DFT-r2SCAN predicts that LaAgC$_2$O$_6$ (C2/c, no. 15) has a mean Bader charge on silver atoms of 0.71 e, a mean Bader charge on lanthanum atoms of 2.32 e, a mean Bader charge on carbon atoms of 2.37 e and a mean Bader charge on oxygen atoms of -1.29 e.

DFT-r2SCAN gives Ba2Sr3Al5Sn (P-6m2) an average volume of barium atoms by Bader partitioning of 28.3 Å^3, an average volume of strontium atoms by Bader partitioning of 23.9 Å^3, an average volume of aluminum atoms by Bader partitioning of 28.5 Å^3 and an average volume of tin atoms by Bader partitioning of 64.1 Å^3.

DFT-r2SCAN predicts that FeCoIr2Be2Si2 (P-4m2) has a cell volume per atom of 10.7 A^3/atom.

PET-OMat-S+D3(BJ) (machine-learned potential) gives GaBP2 (P3m1) a ΔE$_f$ of -0.17 eV atom⁻¹.

rev-vdW-DF2 predicts that ZrHf$_4$S$_9$Te (P3m1, no. 156) has a calculated band-gap energy of 0.00 eV.

r2SCAN + spin-orbit coupling gives the barium calcium germanide BaCaGe (Pnma, no. 62) (remark: The undoped crystal's own electrons and holes change the coefficient by 10 μV/K or more up to 10¹⁹ per cm³ at 600 K and up to 10²⁰ at 900 K, and the second set's often at heavier doping and lower temperature too. Those values, of which some even have their sign reversed, hang on the gap, and on giving electrons and holes the same relaxation time. r2SCAN usually makes a gap too narrow. HSE06 gives these bands a gap of 0.68 eV) an undoped electrical conductivity over relaxation time along the a axis at 300 K of 0.00013 ×10¹⁸ per Ω m s, an undoped electrical conductivity over relaxation time along the a axis at 600 K of 0.035 ×10¹⁸ per Ω m s, an undoped electrical conductivity over relaxation time along the a axis at 900 K of 0.28 ×10¹⁸ per Ω m s, a σ$_b$/τ (undoped, 300 K) of 0.00033 ×10¹⁸ per Ω m s, a σ$_b$/τ (undoped, 600 K) of 0.087 ×10¹⁸ per Ω m s and a σ$_b$/τ (undoped, 900 K) of 0.70 ×10¹⁸ per Ω m s.

r2SCAN-L predicts that the Ta-Rh-Ni compound TaRhNi$_4$ (F$\bar{4}$3m, no. 216) (ε$_{biax}$ = +2% in the (111) plane, all other strains zero) has a density of states N(E) averaged over approximately E$_F$ ± 0.2 eV of 1.152 states/eV per atom.

r2SCAN+rVV10 shifted to the HSE06 gap gives the rubidium plutonium chloride Rb$_2$PuCl$_5$ (Pnma, no. 62) a refractive index in the long-wavelength limit of 1.68, a high-frequency dielectric constant of 2.81, an index of refraction at 589 nm of 1.70, a long-wavelength Δn of 0.012, a birefringence at 589 nm of 0.017 and a V-number of 48.

r2SCAN+U predicts that the silver cobalt rhodium fluoride AgCoRhF$_6$ (P312, no. 149) (at T = 300 K) has a lattice thermal conductivity along the a axis of 2.3 W/m-K, a lattice thermal conductivity along the b axis of 2.3 W/m-K and a κ$_{lat}$ (c axis) of 1.1 W/m-K.

DFT-r2SCAN predicts that Ag$_6$V$_2$O$_{13}$As$_2$ (C2/c, no. 15) has a c$_V$(298 K) of 0.409 J/(g K).

MACE-MPA-0 (machine-learned potential) predicts that NbAuZn (Cmcm) (remark: doubtful: it relaxed to a cell whose proportions differ from the given one's by over 8%; without LO-TO splitting) has a highest Γ-point phonon frequency of 224 cm⁻¹.

r2SCAN+rVV10 predicts that the barium sulfide Ba$_2$S$_3$ (I4$_1$md, no. 109) has an rms atomic displacement of barium per Cartesian direction at 0 K of 0.042 Å and an rms atomic displacement of sulfur per Cartesian direction at 0 K of 0.060 Å.

SevenNet-0+D3(BJ) (machine-learned potential) gives the lithium barium arsenide Li$_4$BaAs$_2$ (R$\bar{3}$m, no. 166) (remark: without LO-TO splitting) a highest Γ-point phonon frequency of 368 cm⁻¹.

r2SCAN shifted to the HSE06 gap + spin-orbit coupling gives the rubidium thallium uranium oxide RbTlUO$_4$ (I4mm, no. 107) a refractive index in the long-wavelength limit of 2.00, a high-frequency dielectric constant of 3.98, an index of refraction at 589 nm of 2.05, a long-wavelength Δn of 0.029, a birefringence at 589 nm of 0.016 and a V-number of 25.

r2SCAN+U+rVV10 predicts that Fe$_3$(SO$_4$)$_2$(OH)$_5$·2H$_2$O (P1, no. 1) has a bulk elastic modulus of 49 GPa.

DFT-r2SCAN gives the Sr-Pd-Au compound SrPd$_2$Au$_{10}$ (Fmmm, no. 69) a real part of the dielectric constant at a wavelength of 633 nm of -6.2 and an absorptive part ε$_2$ of the complex permittivity for 633 nm light of 14.

r2SCAN+rVV10 gives AgBiP2S6 (P-1) a density ρ of 4.33 g/cm³, an E$_{compound}$ − E$_{competing}$ phases of -11 meV per atom and an E$_{coh}$ of 3.48 eV atom⁻¹.

DFT-HSE06 predicts that Cr$_2$Ti$_2$CN (Imma, no. 74) has a calculated band-gap energy of 0.00 eV.

r2SCAN+rVV10 predicts that the potassium europium copper telluride KEuCu$_2$Te$_4$ (P4mm, no. 99) has a density ρ of 6.41 g/cm³.

r2SCAN+U+rVV10 gives V$_3$ICl$_7$ (P3m1, no. 156) a N(E$_F$) with SOC of 0.30 per eV per atom.

r2SCAN+U+rVV10 predicts that MnTlGe$_2$Cl$_8$ (P$\bar{1}$, no. 2) has a ΔE$_f$ of -1.04 eV atom⁻¹.

DFT-r2SCAN predicts that the 119Sn Mössbauer spectrum of La2Au3Zn4Sn (P-4m2) has an isomer shift at Sn nuclei (CaSnO$_3$ or SnO$_2$ standard) of 1.89 mm/s, a QS(Sn) of 1.32 mm/s, an electric field gradient (EFG) V$_{zz}$ at tin nuclei of -15.9 ×10²¹ V/m² and an EFG asymmetry (Sn) of 0.00.

vdW-DF-C09 gives the tantalum vanadium selenide Ta$_3$V$_3$Se$_4$ (Amm2, no. 38) a density of states N(E) averaged over approximately E$_F$ ± 0.4 eV of 0.813 states/eV per atom.

r2SCAN+D3 predicts that the Zr-Co compound Zr$_2$Co (I4/mcm, no. 140) has a ΔE$_f$ of -0.17 eV atom⁻¹. As measured, Zr2Co (I4/mcm) has a formation enthalpy of -79.19 kJ/mol (298 K, direct synthesis calorimetry).

DFT-r2SCAN gives CuScAs2 (No. 139) an interband ε$_2$ at 0.5 eV of 10, an interband ε$_2$ at 0.75 eV of 20, an interband ε$_2$ at 1 eV of 20, an interband ε$_2$ at 1.25 eV of 22, an interband ε$_2$ at 1.5 eV of 21 and an interband ε$_2$ at 2 eV of 21.

r2SCAN with HSE06 band edges predicts that Sn incorporated on the As sublattice in skutterudite CoAs$_3$ (growth conditions giving the lowest defect formation energy) has a formation energy at the VBM for charge state 0 of 0.34 eV and a formation energy at the VBM for charge state -1 of 0.34 eV.

DFT-r2SCAN gives the Ca-Y-Au compound CaY$_2$Au$_6$ (P6/mmm, no. 191) a nearest-neighbour Au–Au distance of 2.70 Å, a minimum calcium–gold bond distance d$_{min}$ of 3.21 Å and a minimum yttrium–gold bond distance d$_{min}$ of 3.21 Å.

PET-OMAD-S (machine-learned potential) predicts that C$_{14}$H$_{14}$I$_6$Sn (Cc, no. 9) has a cell volume per atom of 16.5 A^3/atom. Measurements on it find a volume of 16.88 Å³/atom (300 K, diffraction).

dielectric-dependent PBE0 gives the interface between a-Al$_{0.9}$Ba$_{0.1}$O$_{1.45}$ and GaSb (remark: a learned potential made the glass; this method failed its lab check) a calculated band gap of the dielectric of 7.181 eV.

DFT-r2SCAN gives the (0001) face of Ca-Ni compound Ca$_2$Ni$_7$ (R$\bar{3}$m, no. 166) (a half-occupied layer of Ni termination above Ca) an electron work function of 2.74 eV.

DFT-r2SCAN predicts that α-quartz GeO$_2$ (P3$_1$21, no. 152) (at T = 300 K) has a size of cubic forces relative to harmonic forces in per cent for classical thermal motion of 15, a percentage share of four-phonon interactions in the scattering of heat-conducting phonons of 22 and a percentage contribution of tunneling to thermal conductivity of 3.

DFT-r2SCAN gives BaInSn3 (Cmcm) a shear modulus of elasticity of 11.5 GPa, an E of 31.6 GPa, a lateral contraction ratio ν of 0.37, a density ρ of 6.31 g/cm³, a B of 42.0 GPa and a universal anisotropic index of 3.3.